r2SCAN meta-GGA run on Ga1 O12 Ru2 Sr6 (No. 12) finished: heat capacity at constant volume (50 K) = 84 J/(mol K), heat capacity at constant volume (100 K) = 218 J/(mol K), heat capacity at constant volume (200 K) = 370 J/(mol K), heat capacity at constant volume (298 K) = 437 J/(mol K), heat capacity at constant volume (600 K) = 498 J/(mol K), heat capacity at constant volume (1000 K) = 514 J/(mol K)
r2SCAN meta-GGA run on ordered Ge₀.₇₅Si₀.₂₅O₂ (No. 47) finished: lowest Γ-point phonon frequency excluding acoustic modes (imaginary reported as negative) = 127.3 cm-1, mean linear expansion coefficient α at room temperature = 4.574 10⁻⁶/K, macroscopic Grüneisen parameter at room temperature = 1.197, molar heat capacity at constant pressure and 300 K = 48.66 J/(mol K), entropy at 298.15 K = 36.24 J/(mol K)
r2SCAN meta-GGA run on ordered GaP₀.₅As₀.₅ (No. 11) finished: lowest Γ-point phonon frequency excluding acoustic modes (imaginary reported as negative) = 62.09 cm-1, mean linear expansion coefficient α at room temperature = 6.616 10⁻⁶/K, macroscopic Grüneisen parameter at room temperature = 0.847, molar heat capacity at constant pressure and 300 K = 45.28 J/(mol K), entropy at 298.15 K = 57.82 J/(mol K); vs observed: GaP0.5As0.5 (alloy, F-43m): linear thermal expansion coefficient 5.91 10⁻⁶/K (lattice constant measurements)
r2SCAN meta-GGA run on Cu2TiS3 (C2/m) finished: heat capacity at constant volume (50 K) = 32.4 J/(mol K), heat capacity at constant volume (100 K) = 75.6 J/(mol K), heat capacity at constant volume (200 K) = 120.0 J/(mol K), heat capacity at constant volume (298 K) = 135.0 J/(mol K), heat capacity at constant volume (600 K) = 145.8 J/(mol K), heat capacity at constant volume (1000 K) = 148.2 J/(mol K)
r2SCAN meta-GGA run on Ag3 Mg2 O6 Sb1 (No. 151) finished: phonon contribution to the entropy (T = 50 K) = 26 J/(mol K), phonon contribution to the entropy (T = 100 K) = 78 J/(mol K), phonon contribution to the entropy (T = 200 K) = 178 J/(mol K), phonon contribution to the entropy (T = 298 K) = 262 J/(mol K), phonon contribution to the entropy (T = 600 K) = 444 J/(mol K), phonon contribution to the entropy (T = 1000 K) = 590 J/(mol K)
r2SCAN meta-GGA run on Al3 Ge1 Pt4 Y2 (No. 115) finished: distance to the convex hull = 55 meV atom⁻¹, cohesive energy = 5.71 eV atom⁻¹, DOS at the Fermi level = 0.33 per eV per atom, bare Sommerfeld coefficient = 7.7 mJ/(mol K²), ρ = 10.18 g/cm^3, formation energy E_f calculated with spin–orbit coupling (SOC) = -1.138 eV atom⁻¹
PBEsol+DMFT run on Mn3 Si1 (No. 59) finished: electronic specific heat coefficient = 31.676 mJ/(mol K²); vs observed: Mn3 Si1 (Fm-3m): Sommerfeld coefficient 68.8 mJ/(mol K²) (roughly, at low temperatures, from the heat capacity, on a polycrystal)
r2SCAN meta-GGA run on Hf1 Pt5 (No. 65) finished: distance to the convex hull = 12 meV atom⁻¹, cohesive energy = 6.58 eV atom⁻¹, DOS at the Fermi level = 0.64 per eV per atom, bare Sommerfeld coefficient = 9.06 mJ/(mol K²), ρ = 20.12 g/cm^3, formation energy E_f calculated with spin–orbit coupling (SOC) = -0.760 eV atom⁻¹
r2SCAN meta-GGA run on Sc3MnCu2 (P4/mmm) finished: distance to the convex hull = 35 meV atom⁻¹, cohesive energy = 4.04 eV atom⁻¹, DOS at the Fermi level = 0.59 per eV per atom, bare Sommerfeld coefficient = 8.40 mJ/(mol K²), ρ = 4.93 g/cm^3
PBEsol+DMFT run on Au2 In1 Pd1 (No. 123) finished: electronic specific heat coefficient = 3.884 mJ/(mol K²)
r2SCAN meta-GGA run on ordered LaMg₀.₅Zn₀.₅ (No. 123) finished: distance to the convex hull = 37 meV atom⁻¹, cohesive energy = 2.95 eV atom⁻¹, DOS at the Fermi level = 1.03 per eV per atom, bare Sommerfeld coefficient = 4.84 mJ/(mol K²), ρ = 5.31 g/cm^3
PBEsol+DMFT run on SrNi4Ga2 (I4/mcm), (101) surface, 7.9 Å film finished: electronic specific heat coefficient = 15.694 mJ/(mol K²)